First-principles data

We ran GGA-PBEsol on TeO3 (tellurium trioxide) (R-3c, No. 167) (-4.5% biaxial strain in the (11-20) plane, other dimensions held) and found that its lowest zone-center optical phonon frequency (negative if imaginary) is 199.9 1/cm, its ⟨ε∞⟩ is 5.063 and its directionally averaged long-wavelength refractive index is 2.250.

When PS2SeY4 (P2/m, No. 10) is calculated with r²SCAN, the unscreened intraband plasma energy is 4.65 eV, the minimum unscreened plasma energy over polarizations is 3.91 eV, the lowest plasmon excitation energy is 2.34 eV, the width of the transparent window on the high-energy side of the plasmon is 0.00 eV, the localized surface plasmon resonance quality factor −ε1/ε2 at 633 nm is 1.5 and the solar absorptance at zero transmittance is 40 %.

We ran r²SCAN on BNi4Si (P4/mmm, No. 123) and found that its incompressibility is 212 GPa.

We ran PET-OMat-S (machine-learned potential) on Hg3MgSeTe3 (R3m, No. 160) (+0.8% biaxial strain in the (0001) plane) and found that its lowest zone-center optical phonon frequency (negative if imaginary) is 17.37 1/cm.

When EuGa3La2 (P4/mmm, No. 123) is calculated with PET-OMat-S (machine-learned potential), the lowest zone-center optical phonon frequency (negative if imaginary) is 59.27 1/cm.

We ran r2SCAN+U shifted to the HSE06 gap on BaNiF5 (Immm) and found that its direct absorption onset at α = 1 μm⁻¹ is 4.22 eV, its calculated E_onset − Eg is 0.24 eV, its direct absorption onset at α = 10 μm⁻¹ is 4.78 eV, its direct optical absorption coefficient α at λ = 589 nm is 0.00 per μm and its ideal solar cell efficiency for a 0.5 μm thick absorber with direct absorption only is 0.0 %.

When the (101) surface of BaMgZn2Al (I-4m2) (ending in half a plane of Ba over Al) is calculated with r²SCAN, the workfunction is 2.45 eV.

When RbTe2Zr3 (P4/nmm, No. 129) is calculated with rev-vdW-DF2, the layer exfoliation energy is 14.1 meV/Å².

When NOF (nitrosyl fluoride) (P212121, No. 19) is calculated with r2SCAN+rVV10, the atomic volume is 13.4 Å³/atom.

When MAX-phase CGaTi2 (at 600 K) is calculated with r²SCAN, the cubic anharmonic force as a percentage of the harmonic force at classical thermal displacements is 18, the Γ_4ph as a percentage of Γ_total for heat-carrying phonons is 11 and the Wigner coherence term as a percentage of total κL is 1.

We ran GGA-PBEsol on HfSiO4 (I41/amd) and found that its lowest zone-center optical phonon frequency (negative if imaginary) is 135.5 1/cm, its ⟨ε∞⟩ is 3.998, its directionally averaged long-wavelength refractive index is 2.000 and its linear birefringence (e-ray index minus o-ray index) is 0.058. Measurements on HfSiO4 (phase not stated) find an electronic permittivity of 3.8.

When CuHgMn2O6 (C2/m, No. 12) is calculated with r2SCAN+U, the atomic volume is 12.9 Å³/atom.

When the (110) surface of AgSn3Te4 (Pm-3m, No. 221) is calculated with r²SCAN, the workfunction is 4.57 eV.

We ran r²SCAN on Ge2MnPd7 (I4/mmm, No. 139) and found that its formation enthalpy is -0.46 eV/atom.

When YPd3Au2 (Cmmm) is calculated with r²SCAN, the nearest-neighbour bond length d(Pd–Au) is 2.86 Å and the nearest-neighbour bond length d(Y–Pd) is 2.87 Å.

We ran r²SCAN on Ge2MgNiSr (I-4m2, No. 119) and found that its ε2 at 3 eV excluding the intraband (Drude) term is 8.1 and its ε2 at 5 eV excluding the intraband (Drude) term is 6.8.

When AgLa2Si (Amm2, No. 38) is calculated with r²SCAN, the width of the energy range where the principal components of Re ε differ in sign is 0.00 eV and the mean ε2 over 800–2500 nm (interband only, no Drude term) is 30.

We ran r2SCAN+rVV10 on h-BN (P63/mmc) and found that its main component Vzz of the EFG tensor at B is 2.91 ×10²¹ V/m², its electric field gradient asymmetry η at the boron nucleus is 0.00, its B quadrupolar coupling magnitude is 2.86 MHz, its highest NQR transition frequency for B is 1.43 MHz, its main component Vzz of the EFG tensor at N is -0.133 ×10²¹ V/m² and its electric field gradient asymmetry η at the nitrogen nucleus is 0.00. Measurements on it find a quadrupole coupling of 2.922 MHz (for B, for ¹¹B, at room temperature, by nuclear quadrupole resonance, on a flake about 30 nm thick).

When Au2Ba3Cu (Pnma, No. 62) is calculated with r²SCAN, the barium 5d density of states at the Fermi energy per eV per barium atom is 0.86, the copper 3d density of states at the Fermi energy per eV per copper atom is 0.077 and the gold 5d density of states at the Fermi energy per eV per gold atom is 0.045.

When La6CoGa3 (P21/c) is calculated with r²SCAN, the atomic volume is 27.9 Å³/atom.

We ran r²SCAN on Au2PtZn6 (Fmmm, No. 69) and found that its ωp is 6.92 eV, its vF,rms is 10.7 ×10⁵ m/s, its bulk resistivity × electron mean free path is 11.5 ×10⁻¹⁶ Ω m², its lowest plasma frequency ωp is 6.07 eV, its maximum Drude plasma frequency is 7.44 eV and its product of bulk resistivity and mean free path (ρ0λ) along the optimal axis is 9.81 ×10⁻¹⁶ Ω m².

When the (103) surface of CoHf2Mn (P4/mmm, No. 123) is calculated with r²SCAN, the workfunction is 4.01 eV.

We ran r2SCAN+rVV10 on amorphous In56Al18Sn15Si11 oxide (remark: a learned potential made the glass) and found that its dens. is 5.744 g/cm^3, its modulus of elasticity is 110.101 GPa, its mean cationic coordination number ⟨CN⟩ is 5.269, its avg. bond length is 2.038 Å and its energy of formation is -2.166 eV/atom.

When MnP2SZr (Cmmm, No. 65) is calculated with r2SCAN+rVV10, the maximum on-site magnetic moment is 2.57 μ_B, the net magnetization is 0.00 T, the magnitude of the spin polarisation P at the Fermi energy is 0.00 % and the energy gain of the FM state over the most stable alternative spin configuration is -6 meV per magnetic atom.